GW (G0W0@HSE06) predicts that Ca4LaB3O10 [No. 8] (external pressure of 7.5 GPa) has a calculated minimum direct energy gap of 7.284 eV.
RS-DDH predicts that MgCd2SeSTe [Cm] (+2% biaxial strain in the (001) plane) has a calculated minimum direct energy gap of 2.166 eV.
r2SCANh predicts that Ca3S2Se [No. 164] (biaxially strained by -1.2% in the (10-10) plane) has a calculated minimum direct energy gap of 3.896 eV.
r2SCAN50 gives ruthenocene (C10H10Ru) (strained +1.5% in shear between [100] and [001]) a calculated minimum direct energy gap of 8.440 eV.
When unstrained CaMoO4 (I41/a) is measured, the band gap is 4.76 eV (single crystal, optical absorption edge). PBEsol gives scheelite-type CaMoO4 (biaxially strained by +0.8% in the (100) plane) a calculated minimum direct energy gap of 3.337 eV.
HSE06 gives LaY2O4I [No. 123] (keeping the LaBi2O4I lattice) a calculated minimum direct energy gap of 3.496 eV.
PBEsol predicts that Cs2K2Mg4SbAs3 [No. 107] (biaxially strained by +0.75% in the (001) plane) has a calculated minimum direct energy gap of 1.080 eV.
As measured, MgSiN2 (Pna21) has a smallest direct gap of 6.35 eV (film, optical transmittance). HSE06 predicts that beta-NaFeO2-type MgSiN2 (-2.4% [100] uniaxial strain) has a calculated minimum direct energy gap of 6.085 eV.
PBEsol predicts that a (001) slab of BaAu2SiSe4 [No. 23] (12.4-Å-thick slab) has a calculated minimum direct energy gap of 1.065 eV.
vdW-DF3-opt2 gives hafnium tin sulfide (HfSn2S6) [No. 148] a calculated minimum direct energy gap of 0.847 eV.
TASK gives sodium cadmium arsenide (Na4CdAs2) [No. 166] a calculated minimum direct energy gap of 2.059 eV.
DD-RSH-CAM gives C5H10F6N2O4S2 [No. 14] a calculated minimum direct energy gap of 10.96 eV.